DFT results

SrAuBi (#36) | r²SCAN | theoretical band gap 0.0 eV
Rb2LiBP2 (C2/m) | HSE06 | theoretical band gap 2.4 eV
Na2ZrTeSe2 (#12) | HSE06 | theoretical band gap 1.6 eV
CaAg2 (Imma) | OFR2 | theoretical band gap 0.0 eV
rock-salt LiBr (#225) | r2SCAN0 | theoretical band gap 7.5 eV [experiment: band gap 7.6 eV (NaCl structure)]
TiPdSi (#62), (001)-oriented surface, 3.7 Å thick film | HSE06 | theoretical band gap 0.0 eV
Zn3PI3 (#6) | HSE06 | theoretical band gap 3.1 eV
MgMoO4 (P2/c) | HSE06 | theoretical band gap 3.7 eV [experiment: MgMoO4 (C2/m): optical gap 4.97 eV (the energy at which the edge's Urbach tails converge, from 100 to 500 K, by optical absorption, on a single crystal)]
Pb6SSeTe4 (#8), ε_biax = -1% in the (100) plane | PBE0 | theoretical band gap 1.5 eV
zinc-blende ZnSe (F-43m), +2.4% shear strain between [110] and [001] | DD-r2SCANH | theoretical band gap 2.5 eV [experiment: unstrained ZnSe (F-43m): band gap 2.69 eV]
Fe2Pd5 (#15), (001)-oriented surface, 10.5 Å thick film | HISS | theoretical band gap 0.0 eV
Sr2CeTi2O7 (#139) | HSE06 | theoretical band gap 0.0 eV
Ir3Ni3Cu (#8) | HSE06 | theoretical band gap 0.0 eV
Mg5SiAs2 (#166) | HSE06 | theoretical band gap 1.1 eV
wurtzite CdSe, based on the r²SCAN-rVV10 crystal structure | mBJ | theoretical band gap 1.9 eV [experiment: band gap 1.74 eV (300 K)]
Nb2O5 (#12) | HSE12s | theoretical band gap 4.2 eV [experiment: Nb2O5 (amorphous): band gap 3.4 eV]
Hf2TiCrN4 (#10) | HSE06 | theoretical band gap 0.0 eV
Ba3Hf2TaNbO12 (#8) | HSE06 | theoretical band gap 4.4 eV
Pt5SbSe3 (#7) | r²SCAN | theoretical band gap 0.0 eV
CaZrTeO6 (#163) | r²SCAN | theoretical band gap 3.8 eV
Na3LiRuO5 (#2) | HSE06 | theoretical band gap 1.6 eV
Cs4Ca2Cl4IBr3 (Amm2), +1% uniaxial strain along [010], other dimensions held | r²SCAN | theoretical band gap 5.0 eV
rock-salt ScN (Fm-3m) | GW (G0W0@r2SCAN) | theoretical band gap 1.1 eV [experiment: band gap 0.9 eV]
KAlTiO4 (P31c) | r²SCAN | theoretical band gap 5.0 eV
Nb2Sn3 (#64), (001)-oriented surface, 7.1 Å thick film | HISS | theoretical band gap 0.0 eV
SrPt2PbGe (P4/nmm) | HSE06 | theoretical band gap 0.0 eV
Zr2CrMnCo2 (#63), ε_biax = +3% in the (100) plane | HSEsol | theoretical band gap 0.0 eV
ordered Mg0.125Zn0.875O (#156), ε_biax = +3% in the (0001) plane | DD-r2SCANH | theoretical band gap 3.8 eV
ordered Mo0.5W0.5Co2Ni (#65), ε_biax = -1.2% in the (010) plane | PBEsol | theoretical band gap 0.0 eV
PtZn3 (#139) | HSE06 | theoretical band gap 0.0 eV
CsLiMnTe2 (#119), ε_biax = -1.6% in the (001) plane | PBEsol+DMFT (remark: not the ground state) | theoretical band gap 2.7 eV
Mn3TiP6Te2O24 (#146) | HSE06 | theoretical band gap 2.9 eV